Ti5VRu6 (space group Immm) | DFT (r2SCAN) | optical dielectric constant (real part, 633 nm): 26 | dielectric loss factor ε″ at 633 nm wavelength: 38
CeSb (space group Fm-3m) | DFT (r2SCAN) | average volume per atom: 34 Å3/atom
(100) tetragonal YCo2Si2 surface (space group #139), 7.7 Å thin film | DFT (r2SCAN) | DOS within ~0.2 eV of E_F: 0.755 states/eV per atom
Pr3HfSb5 (space group P63/mcm) | DFT (r2SCAN) (remark: 4f moments left out) | net magnetization: 0.0 Bohr magnetons per atom
rhombohedral InSe, external pressure of 6 GPa | r²SCAN+D3(BJ) | lowest optical-branch frequency at the BZ center (negative for an imaginary mode): 44.32 cm^-1 | directionally averaged lattice thermal conductivity κ_L at 300 K: 7.842 W/mK | lattice thermal conductivity perpendicular to the c axis at 300 K: 8.725 W/mK | lattice thermal conductivity κ_L along c at 300 K: 6.075 W/mK | directionally averaged lattice thermal conductivity at 300 K without isotope scattering: 7.979 W/mK [experiment: InSe (R3m) at ambient pressure: thermal conductivity = 8.5 W/(m K) (in the basal plane, 295 K, beam-offset time-domain thermoreflectance), thermal conductivity = 0.76 W/(m K) (along c, 295 K, time-domain thermoreflectance)]
cubic SrLaAgIn (space group #216) | DFT (r2SCAN) | G: 16.8 GPa | Young's modulus: 44.5 GPa | ν: 0.32 | D_calc: 6.13 g cm⁻³ | bulk modulus −V(∂P/∂V): 42.1 GPa | universal anisotropy factor A_U: 1.6
K4La3NpS8 (space group R-3m) | r²SCAN+rVV10 | net magnetization: 0.2 Bohr magnetons per atom
Pnma Cs2S(001) on R-3m RbErO2(10-11) | r²SCAN+rVV10 with HSE06 band edges (remark: 4f levels left out) | valence band lineup (Cs2S measured from RbErO2): 1.38 eV | conduction band lineup (Cs2S measured from RbErO2): -0.49 eV
(131) monoclinic Ca5SnTe6 surface (space group #12), Ca5SnTe6-terminated, with Ca5SnTe6 beneath | r²SCAN+rVV10 | surface energy γ: 0.4 J/m²
Zr4CoSn (space group P4/mcc) | DFT (r2SCAN) | slope of ln(magnetic moment) vs. ln(volume): 21.0 | bulk modulus −V(∂P/∂V): 110 GPa
tetragonal CrAu8 (space group #139) | rMS-RPBEl | net magnetization: 0.5 Bohr magnetons per atom
C12H6N4O2S2 (space group P21/c) | hybrid DFT (HSE06) | calculated smallest direct band-gap energy E_g,dir: 2.76 eV | calculated band gap including spin-orbit coupling: 2.76 eV
tetragonal RbInS2 (space group #140) | r²SCAN+rVV10 | mean Bader basin volume V_Bader of Rb: 24.7 Å³ | mean Bader basin volume V_Bader of In: 18.6 Å³ | mean Bader basin volume V_Bader of S: 31.9 Å³
6H-Ba3ErRu2O9 | DFT (r2SCAN) | E_f: -2.5 eV/atom
rhombohedral Rb4MgCl6 (space group #167) | r²SCAN+rVV10 | in-plane (ab) hole effective mass: 20 m_e | hole effective mass along c: 47 m_e
monoclinic SrMnWO6 (space group #13) | r²SCAN+U | D_calc: 5.77 g cm⁻³ | energy relative to competing phases: 67 meV/atom
orthorhombic Cd2ZnSe2S (space group #44), temperature: 300 | hybrid DFT (HSE06) | lattice thermal conductivity along the most conductive direction at 300 K from the Boltzmann transport equation with HSE06: 7.75 W/mK | mean phonon thermal conductivity κ_ph at 300 K for isotopically pure material (Boltzmann transport, HSE06): 7.75 W/mK | proportion of heat-carrying phonon scattering due to 4-phonon interactions at 300 K (Peierls-Boltzmann equation, HSE06 hybrid functional): 18.4 % | phonon mean free path at 50% cumulative lattice thermal conductivity at 300 K (BTE, HSE06): 233.1 nm | aa component of the lattice thermal conductivity tensor at 300 K (phonon Boltzmann equation, DFT-HSE06): 7.72 W/mK | lattice contribution to the thermal conductivity along b at 300 K (Boltzmann transport, HSE06 hybrid functional): 7.33 W/mK
orthorhombic Sc6Pd5Ge (space group #71) | DFT (r2SCAN) | optical dielectric constant (real part, 633 nm): -4.0 | dielectric loss factor ε″ at 633 nm wavelength: 7.0
Ca2Ni4ZnGa3 (space group P-4m2) | DFT (r2SCAN) | absolute value of the nuclear quadrupole coupling constant of zinc: 5.10 MHz | highest pure quadrupole resonance frequency of zinc: 1.53 MHz
tetragonal ordered AlP0.25As0.75 (space group #115), +1% biaxial strain parallel to (001) | DFT-PBEsol | calculated smallest valence-to-conduction band gap at the same k-point: 1.241 eV
Cu (111) coating on rutile-structured TiO2 (101) | r²SCAN+rVV10 (remark: this method failed a lab check: a work of adhesion's change between two substrates) | W_sep: 1.05 J/m² | W_adh (upper limit 2 × metal surface energy): 1.05 J/m² | contact angle: 116 degrees
orthorhombic RbAuO2 (space group #63) | hybrid DFT (HSE06) | optical permittivity ε_opt: 3.23 | optical index n: 1.80 | birefringence δ: 0.668 | normal-incidence reflectivity from ε_∞: 0.081 | electronic polarizability α_e: 8.82 Å³ per formula unit
MgAs4 (space group P41212) | DFT (r2SCAN) | calculated bandgap energy: 1.1 eV
hexagonal Nb2Cr3Si (space group #194) | DFT (r2SCAN) | absolute value of the nuclear quadrupole coupling constant of chromium: 17.5 MHz | highest pure quadrupole resonance frequency of chromium: 9.72 MHz | V_zz at the Si nucleus: -3.38 ×10²¹ V/m² | (V_xx − V_yy)/V_zz at the Si site: 0.00